{"formula": "Ga3Zn", "sg": "I4/mmm", "xc": "PBEsol", "formation energy [eV/atom]": 0.0}
{"formula": "AgCl6Cs2Hg", "sg": "I4/mmm", "xc": "r²SCAN+rVV10", "formation energy [eV/atom]": -1.4}
{"formula": "B6HoO18ScSr6", "sg": "R-3", "xc": "r2SCAN", "formation energy [eV/atom]": -3.2}
{"formula": "AsBiLa3Sb", "sg": "C2/c", "xc": "PBEsol", "formation energy [eV/atom]": -1.3}
{"formula": "BHf5In3", "sg": "P63/mcm", "xc": "r2SCAN", "formation energy [eV/atom]": -0.4}
{"formula": "ordered Sc0.5Ga0.5N", "sg": "P3m1", "xc": "r2SCAN", "formation energy [eV/atom]": -1.2}
{"formula": "Cu3Pt", "sg": "R-3m", "measured": "Cu3Pt (Pm-3m): formation enthalpy = -43.2 kJ/mol", "xc": "OFR2", "remark": "doubtful: it includes the strain energy of another functional's geometry", "formation energy [eV/atom]": -0.1}
{"formula": "InSnBr3", "sg": "Pnma", "xc": "r2SCAN", "formation energy [eV/atom]": -0.8}
{"formula": "K6O7Ti2", "sg": "P21/c", "xc": "r2SCAN", "formation energy [eV/atom]": -2.4}
{"formula": "L21 HfRu2Sn", "xc": "r2SCAN", "formation energy [eV/atom]": -0.7}
{"formula": "Ag2BaO8Sr", "sg": "P1", "xc": "HSE06", "remark": "doubtful: it includes the strain energy of another functional's geometry", "formation energy [eV/atom]": -0.8}
{"formula": "K4LiO8Rh3", "sg": "R-3m", "xc": "r2SCAN", "formation energy [eV/atom]": -1.4}
{"formula": "Sn3ZrSe8", "sg": "P-3m1", "xc": "LDA", "remark": "doubtful: it includes the strain energy of another functional's geometry", "formation energy [eV/atom]": -0.6}
{"formula": "La2NiPaS5", "sg": "Cmc21", "xc": "r2SCAN", "formation energy [eV/atom]": -2.0}
{"formula": "Mn3Fe", "sg": "Pmm2", "xc": "r2SCAN", "formation energy [eV/atom]": 0.1}
{"formula": "Pb2Ge3C", "sg": "Cm", "xc": "r²SCAN+SOC", "formation energy [eV/atom]": 0.6}
{"formula": "CaMgO2", "sg": "P4/nmm", "xc": "LDA", "remark": "doubtful: it includes the strain energy of another functional's geometry", "formation energy [eV/atom]": -2.9}
{"formula": "YPd4Ge12", "sg": "Im-3", "xc": "r2SCAN", "formation energy [eV/atom]": -0.2}
{"formula": "AgAu2RhSr8", "sg": "P2/m", "xc": "r2SCAN", "formation energy [eV/atom]": -0.4}
{"formula": "Y2TiHf3Ir6", "sg": "Immm", "xc": "MACE-MPA-0 (machine-learned potential)", "formation energy [eV/atom]": -0.8}
{"formula": "C2Ge2Sc3Zr", "sg": "P3m1", "xc": "r2SCAN", "formation energy [eV/atom]": -0.8}
{"formula": "CrGe", "sg": "P213", "xc": "r2SCAN", "formation energy [eV/atom]": 0.1}
{"formula": "AlGa2InO6", "sg": "Pna21", "xc": "HSEsol", "formation energy [eV/atom]": -2.2}
{"formula": "O4PtSn", "sg": "Cmmm", "xc": "PBEsol", "formation energy [eV/atom]": -1.1}
{"formula": "ordered Ga0.2Al0.8As", "sg": "Cm", "xc": "LDA", "formation energy [eV/atom]": -0.5}
{"formula": "CoSn4", "sg": "Ccce", "xc": "r2SCAN", "formation energy [eV/atom]": 0.1}
{"formula": "Ag2As2KRb3", "sg": "Pm", "xc": "r²SCAN+rVV10", "formation energy [eV/atom]": -0.5}
{"formula": "AsHgPSr2", "sg": "Cmc21", "xc": "r²SCAN+rVV10", "formation energy [eV/atom]": -1.0}
{"formula": "Ag4Cd2Si2SeS7", "sg": "Pm", "xc": "AM05", "remark": "doubtful: it includes the strain energy of another functional's geometry", "formation energy [eV/atom]": -0.4}
{"formula": "LaSb2", "sg": "Cmce", "measured": "formation enthalpy = -276 kJ/mol (300 K, direct-reaction isoperibol calorimetry)", "xc": "r²SCAN+rVV10", "formation energy [eV/atom]": -1.0}
{"formula": "Ir3PY", "sg": "P4/nmm", "xc": "r2SCAN", "formation energy [eV/atom]": -0.9}
{"formula": "Pb7S8Sn", "sg": "Fm-3m", "xc": "r2SCAN", "formation energy [eV/atom]": -0.6}